First-principles data

- lanthanum copper magnesium selenide (LaCuMgSe3) (space group P2_1/m), T/K = 300: DFT (r2SCAN) lattice thermal conductivity (kL) 1.8 W/(m K), lattice contribution to thermal conductivity in the isotopically pure limit 1.8 W/(m K), lattice thermal conductivity at a grain size of 100 nm 1.3 W/(m K), phononic thermal diffusivity 1.1 mm²/s, heat capacity at constant volume (Cv) 1.73 MJ/(m³ K), heat-capacity-weighted anharmonic linewidth-to-frequency ratio in percent 3.8
- C13H12AgN3O3 (space group P-1): r2SCAN+rVV10 shear elastic modulus 6.0 GPa, Young's modulus 16.2 GPa, Poisson's ratio (μ) 0.36, calculated density 2.00 g/cc, inverse volume compressibility 14.1 GPa, universal anisotropy 7.5
- titanium dioxide(H): DFT (r2SCAN) volume per atom 12.8 Å³/atom [observed: TiO2 (P42/mnm): volume 10.39 Å³/atom (300 K, diffraction)]
- erbium rhodium silicide (ErRh3Si2) (space group Imma), (011) facet, outermost layer a half-occupied layer of Rh, subsurface Er: DFT (r2SCAN) vertical relaxation of surface rhodium (negative towards the centre of the slab) -0.05 Å